Computed values

DFT-HSE06 predicts that Sr3Mn2Cu2P4 (space group P-3m1) has a calculated electronic band gap of 0.48 eV.
r²SCAN+rVV10 gives rhombohedral Cu₃TiTe₃Se (space group R3m, no. 160) a principal component of the electric field gradient at the copper site of -1.70 ×10²¹ V/m², an EFG asymmetry parameter η at the Cu site of 0.74, a size of the Cu NMR quadrupolar coupling C_Q of 9.03 MHz, a max. NQR freq. (Cu) of 4.90 MHz, a principal component of the electric field gradient at the titanium site of 0.00 ×10²¹ V/m² and a principal component of the electric field gradient at the tellurium site of -18.8 ×10²¹ V/m².
In experiments on Tl3AsSe3 (R3m), the volume is 28.50 Å³/atom (diffraction). r²SCANh gives rhombohedral Tl₃AsSe₃ (space group R3m, no. 160) a volume of 30.2 Å³/atom.
r²SCAN+rVV10 gives tetragonal AgIn₄GaSe₈ (space group P4̄2m, no. 111) a volume of 27.7 Å³/atom.
r²SCAN+rVV10 with HSE06 band edges gives I4/mcm Ta5Si3(110) on P21/m In6S7(001) (remark: this method failed a lab check: a barrier's change between two metals on one substrate) a Schottky barrier to the conduction band of 0.0511 eV and a Schottky barrier to the valence band of 0.654 eV.
DFT-PBEsol predicts that tetragonal HfPd₂In (space group P4/mmm, no. 123) (uniaxial strain ∥ [100]: +1.5%, transverse dimensions constant) has a density of electronic states g(E) within roughly 0.2 eV on either side of the Fermi level of 0.512 states/eV per atom, a mean magnitude of the group velocity on the Fermi surface of 4.037 10⁵ m/s, a total energy per atom referenced to zero strain of 2.302 meV atom⁻¹ and a uniaxial stress σ (positive in tension) of 2.619 GPa.
r²SCAN+U predicts that orthorhombic Co₃O₄(OH)₂ (space group Pnma, no. 62) has a K_0 of 167 GPa.
PET-OMAD-S (machine-learned potential) gives hexagonal AgAuIn₄ (space group P6̄m2, no. 187) (1/1 superlattice) a formation energy of -0.03 eV atom⁻¹.
r²SCAN with HSE06 band edges gives a H interstitial defect in monoclinic Al₂Ge₂O₇ (space group C2/c, no. 15) (defect formation energy minimized over growth conditions) a formation energy (E_F = E_g/2) of 0.57 eV.
DFT-r2SCAN gives orthorhombic Eu₃Ge₅ (space group Cmcm, no. 63) a Eu 5d electron count per atom (filled states) of 1.8, a band center ε_5d − E_F of occupied Eu states of -3.13 eV, a Eu 4f electron count per atom (filled states) of 6.8, a band center ε_4f − E_F of occupied Eu states of -0.42 eV, a Ge 4s electron count per atom (filled states) of 1.3 and a band center ε_4s − E_F of occupied Ge states of -8.36 eV.
r²SCAN+rVV10 predicts that α-Tl₂Te₂O₅ has a conduction-band effective mass of 0.65 m0.
DFT-r2SCAN predicts that a dilute Ir solute in ScSbSe (space group P4/nmm) (remark: it replaces Sb) has a solution energy at the solubility limit of 1.66 eV and a solute-induced volume change of -6.8 Å³ per solute atom.
DFT-r2SCAN predicts that TaNi₃ in contact with Si(001) has an areal energy density of the interface of 0.02 J/m^2.
DFT-HSE06 predicts that tetragonal MgSc₂GeN₄ (space group I4̄2m, no. 121) has a unit-cell edge length a of 4.789 Å, a cell parameter along the c axis of 9.193 Å, a crystal density of 3.826 g/cc, an average distance from each atom to its closest neighbor of 1.966 Å, a minimum first-shell distance around Ge of 1.882 Å and a longest Ge–neighbour distance in the first coordination sphere of 1.882 Å.
DFT-r2SCAN predicts that tetragonal Sc₅Zn₃ (space group P4/mmm, no. 123) has a density of electronic states at ε_F of 0.68 per eV per atom.
r²SCAN+U and HSE06 predicts that NaLaCoWO6 (space group P21) has a 11 component of the elastic stiffness tensor in Voigt notation of 228 GPa, a 12 component of the elastic stiffness tensor in Voigt notation of 95.5 GPa, a 13 component of the elastic stiffness tensor in Voigt notation of 108 GPa, a 22 component of the elastic stiffness tensor in Voigt notation of 218 GPa, a 23 component of the elastic stiffness tensor in Voigt notation of 98.6 GPa and a 33 component of the elastic stiffness tensor in Voigt notation of 208 GPa.
the Bethe-Salpeter equation (on r²SCAN's bands) predicts that rhombohedral Bi₃ScO₆ (space group R3̄, no. 148) has a BSE binding energy of the lowest singlet exciton of 0.366 eV, a singlet–triplet exchange splitting of the lowest exciton of 104.2 meV, a first bright exciton's oscillator strength in its most strongly absorbed polarisation of 1.8 per nm³, a total oscillator strength density of the lowest-lying bright exciton of 1.23 per nm³, an E(first non-dark singlet) − E(S_1) of 0.000 meV and an energy of the first bright exciton relative to the lowest singlet exciton of 0.000 meV.
r²SCAN + spin-orbit coupling gives tetragonal Ag₂HgGeS₄ (space group I4̄2m, no. 121) (remark: The undoped crystal's own electrons and holes change the coefficient by 10 μV/K or more up to 10¹⁸ per cm³ at 600 K and up to 10¹⁹ at 900 K, and the second set's often at heavier doping and lower temperature too. Those values, of which some even have their sign reversed, hang on the gap, and on giving electrons and holes the same relaxation time. r2SCAN usually makes a gap too narrow. HSE06 gives these bands a gap of 1.22 eV) an equilibrium electron-hole pair density of the undoped crystal at room temperature of 2.4e+14 cm^-3, an equilibrium electron-hole pair density of the undoped crystal at 600 K of 1.7e+17 cm^-3 and an equilibrium electron-hole pair density of the undoped crystal at 900 K of 2e+18 cm^-3.
r²SCAN+rVV10 with HSE06 band edges predicts that a ZnSe(110)/InGaP₂(112) [zincblende (110)] stack, coincidence cell 2 (remark: not checked against measurements) has a valence band offset E_v(ZnSe) − E_v(InGaP₂) of -0.55 eV and a conduction band offset E_c(ZnSe) − E_c(InGaP₂) of 0.01 eV.
MACE-MPA-0 (machine-learned potential) gives Mn2SnPb3 (space group Fmm2) a K_0 of 47 GPa.
DFT-r2SCAN predicts that Sc3RuZn2 (space group Cmmm) has a principal component of the electric field gradient at the ruthenium site of 5.37 ×10²¹ V/m², an EFG asymmetry parameter η at the Ru site of 0.75, a size of the Ru NMR quadrupolar coupling C_Q of 59.7 MHz, a max. NQR freq. (Ru) of 16.4 MHz, a principal component of the electric field gradient at the zinc site of -0.41 ×10²¹ V/m² and an EFG asymmetry parameter η at the Zn site of 0.63.
r²SCAN with HSE06 band edges predicts that a C-on-O substitution in orthorhombic CaB₄O₇ (space group Pmn2₁, no. 31) (on the 4b lattice site at 0.23, 0.86, 0.66) (remark: further charges may be stable) has a (+4/+2) CTL above the VBM of 1.75 eV, a (+4/+2) CTL below the CBM of 6.84 eV, a (+2/+1) CTL above the VBM of 2.04 eV, a (+2/+1) CTL below the CBM of 6.55 eV, a (+1/0) CTL above the VBM of 2.09 eV and a (+1/0) CTL below the CBM of 6.50 eV.
DFT-r2SCAN gives rhombohedral BaAg₂Zn (space group R3m, no. 160) an imaginary part of the interband dielectric function at 3 eV of 4.3 and an imaginary part of the interband dielectric function at 5 eV of 4.2.
DFT-r2SCAN predicts that orthorhombic BaNiIn₄ (space group Cmcm, no. 63) has an imaginary part of the interband dielectric function at 0.5 eV of 76, an imaginary part of the interband dielectric function at 0.75 eV of 58, an imaginary part of the interband dielectric function at 1 eV of 46, an imaginary part of the interband dielectric function at 1.25 eV of 37, an imaginary part of the interband dielectric function at 1.5 eV of 30 and an imaginary part of the interband dielectric function at 2 eV of 18.
DFT-r2SCAN gives triclinic Ba₂Cu₂AlF₁₂ (space group P1̄, no. 2) a dν/dP of the highest-wavenumber mode of 5.1 cm-1/GPa, a Gruneisen parameter of the highest phonon mode of 0.51, a minimum mode Grüneisen parameter for frequencies at or above 50 cm-1 of 0.36 and a K of 64 GPa.
r²SCAN+rVV10 gives monoclinic Al₂Te₅ (space group C2/m, no. 12) (T/K = 300) a lattice contribution to the thermal conductivity along a within one grain of size 100 nm of 0.46 W/(m K), a single-grain lattice thermal conductivity κ_l (b axis, 100 nm grain) of 5.2 W/(m K) and a lattice thermal conductivity along the c axis within a single 100 nm grain of 0.80 W/(m K).
DFT-r2SCAN gives Cu3Al (space group Pmmn) (at 300 K) an upper cut-off frequency enclosing 50% of the integrated spectral thermal conductivity κ(ω) of 86 cm-1 and an upper cut-off frequency enclosing 90% of the integrated spectral thermal conductivity κ(ω) of 144 cm-1.
HSE12 predicts that monoclinic GaVO₄ (space group C2/m, no. 12) has a calculated electronic band gap of 4.41 eV.
DFT-PBEsol gives MnFeB2 (space group Amm2) an a-axis resistivity at room temperature of 15 μΩ-cm, a ρ (I ∥ b) at room temperature of 28 μΩ-cm and a resistivity parallel to c at room temperature of 28 μΩ-cm.
DFT-r2SCAN gives Sc3Au4Sn4 (space group Immm) a mean net atomic charge of Sc from Bader analysis of 1.57 e, a mean net atomic charge of Au from Bader analysis of -1.01 e and a mean net atomic charge of Sn from Bader analysis of -0.17 e.
DFT-r2SCAN gives Sn on Zn's site in amorphous InGaZnO4 (mean over sites, Fermi level at the valence band's top, against grey Sn and hcp Zn) (remark: the same calculation in HSE06 failed its lab check; a learned potential made the glass) a defect formation enthalpy in charge state +2 of -2.43 eV and a defect formation enthalpy in charge state 0 of 1.35 eV.
DFT-r2SCAN predicts that YMg2Pd3 (space group P4/mmm) has a lightness in the CIE L*a*b* color space of 80, a color coordinate a* of 2, a CIELAB b* (+ yellow, − blue) of 7 and a CIELAB chroma C* of 7.